r2SCAN predicts that Lu₂O₂(O₂) [C2/m] has a bulk over shear modulus of 2.23, a longitudinal sound speed of 5.42 km/s, a transverse sound speed of 2.87 km/s, a mean sound speed of 3.21 km/s, a Debye temperature of 416 K and a minimum lattice thermal conductivity of 1.2 W/(m K). rVV10 predicts that In₂Ga₂TeSeS₂ [Cm] has an energy of formation of -0.51 eV/atom. r²SCAN+rVV10 predicts that SnO₂-ZnO-Al₂O₃ glass (molar ratio 62.2:34.2:3.6) (remark: a learned potential made the glass) has a harmonic heat capacity (100 K) of 0.174 J/(g K), a harmonic heat capacity (150 K) of 0.260 J/(g K), a harmonic heat capacity (200 K) of 0.326 J/(g K), a harmonic heat capacity (250 K) of 0.376 J/(g K), a harmonic heat capacity (300 K) of 0.413 J/(g K) and a harmonic heat capacity (400 K) of 0.460 J/(g K). r²SCAN+rVV10 gives Hf(0001) (P6₃/mmc) on top of Mg(0001) (P6₃/mmc) a work of separation of 2.70 J/m², a shortest distance across of 3.18 Å and a contact potential of 0.787 eV. r2SCAN gives the NiPt₈ (100) surface [I4/mmm] (outermost layer a half-occupied layer of NiPt₂, subsurface 3 Pt) an outer atoms move out from slab middle (Ni) of -0.34 Å and an outer atoms move out from slab middle (Pt) of -0.25 Å. WC gives zinc-blende magnesium selenide (shear strain of +1.2% between the [001] and [110] directions) an energy relative to the unstrained cell of 0.258 meV/atom and a shear stress of 0.264 GPa. r²SCAN+rVV10 gives Mg₃SeS₂ [P-3m1] a shear modulus of 55 GPa and a Young's modulus of 132 GPa. GFN1-xTB (tight binding) gives dimolybdenum trisulfide [P2₁/m] (uniaxial strain ∥ [010]: +0.5%) (remark: doubtful: it relaxed to a cell whose proportions differ from the given one's by over 8%) a density of states within about 0.2 eV of the Fermi level of 0.273 states/eV per atom, an energy relative to the unstrained cell of 0.061 meV/atom and a uniaxial stress, positive in tension of 0.525 GPa. r2SCAN predicts that FeCoGaAl [Pmmm] has a quadrupole coupling size (Al) of 3.13 MHz and a highest NQR line (Al) of 0.833 MHz. r2SCAN predicts that Ca₂NbO₃N [Cmc2₁] has a mean Bader basin volume (Ca) of 12.3 Å³, a mean Bader basin volume (Nb) of 10.2 Å³, a mean Bader basin volume (O) of 15.7 Å³ and a mean Bader basin volume (N) of 17.0 Å³. r²SCAN+rVV10 predicts that La₂SiTe [P6₃/mmc] has a reflectance (450 nm) of 37 %, a reflectance (550 nm) of 28 %, a reflectance (633 nm) of 31 % and a reflectance (650 nm) of 32 %. r²SCAN shifted to the HSE06 gap predicts that FeAsP [Pmn2₁] has a refractive index at long wavelengths of 4.01, an electronic permittivity of 16.1, a refractive index at 589 nm of 4.87, a birefringence at long wavelengths of 0.261, a birefringence at 589 nm of 0.867 and an onset of direct absorption at 1 per μm of 1.73 eV. r2SCAN gives Li₃Ca₂USe₆ [C2/m] a field gradient Vzz (Ca) of 0.52 ×10²¹ V/m², a field gradient's asymmetry (Ca) of 0.49, a quadrupole coupling size (Ca) of 0.509 MHz and a highest NQR line (Ca) of 0.106 MHz. r²SCAN+U predicts that Sr(VO)₂(PO₄)₂ [Fdd2] (evaluated at temperature T = 600 K) has a lattice thermal conductivity within one 100 nm grain (a) of 2.1 W/(m K), a lattice thermal conductivity within one 100 nm grain (b) of 1.8 W/(m K) and a lattice thermal conductivity within one 100 nm grain (c) of 2.6 W/(m K). r2SCAN predicts that Cr2Ru3Rh4 [P-1] has an electrons per atom (filled shells, Cr 3d) of 4.9, a band centre from the Fermi level (filled shells, Cr 3d) of -2.23 eV, an electrons per atom (filled shells, Ru 4d) of 7.2, a band centre from the Fermi level (filled shells, Ru 4d) of -3.06 eV, an electrons per atom (filled shells, Rh 4d) of 8.2 and a band centre from the Fermi level (filled shells, Rh 4d) of -3.33 eV. r2SCAN predicts that La₄ZnSi [F-43m] has an electrons outside the atoms per formula unit of 0.21. HSE06 gives the point defect Hᵢ in La₃ZnAlS₇ [P6₃] a transition level above valence band (+1/-1) of 1.99 eV and a transition level below conduction band (+1/-1) of 1.32 eV. rev-vdW-DF2 gives BaTiNb₂O₈ [P-3m1] (uniaxial strain ∥ [11-20]: -3%) an energy relative to the unstrained cell of 3.787 meV/atom and a uniaxial stress, positive in tension of -2.335 GPa. r2SCAN gives Ca3Zn4Al2 [C2/m] a shear modulus of 27.7 GPa, a Young's modulus of 69.8 GPa, a Poisson ratio of 0.26, a density of 3.70 g/cm³, a hydrostatic bulk modulus of 45.5 GPa and a universal anisotropy index of 1.7. r²SCAN+rVV10 gives Rb3Sc3HfSe8 [R-3m] a rms displacement at 298 K (Rb, c) of 0.113 Å, a rms displacement at 298 K (Rb, perpendicular to c) of 0.146 Å, a rms displacement at 298 K (Sc, c) of 0.107 Å, a rms displacement at 298 K (Sc, perpendicular to c) of 0.090 Å, a rms displacement at 298 K (Hf, c) of 0.106 Å and a rms displacement at 298 K (Hf, perpendicular to c) of 0.089 Å. r²SCAN0 predicts that Cu2InGaTe4 [I-42m] (+1% biaxial strain in the (001) plane) has a theoretical band gap of 1.49 eV. Experimentally, Cu2InGaTe4 (alloy, I-42d) has a band gap of 1.27 eV (film, optical absorption). r2SCAN gives the Fe₂VAl (110) surface [Fm-3m] (outermost layer Fe₂VAl, subsurface Fe₂VAl) an outer atoms move out from slab middle (Fe) of -0.10 Å, an outer atoms move out from slab middle (V) of -0.10 Å and an outer atoms move out from slab middle (Al) of 0.16 Å. r2SCAN gives HfZr₄Rh [C2/m] a states at Fermi level with spin-orbit coupling of 0.85 per eV per atom and a cohesive energy with spin-orbit coupling of 5.86 eV/atom. r²SCAN+U gives Ba₃Ti₂O₆ [I4/mmm] a density of 5.76 g/cm³.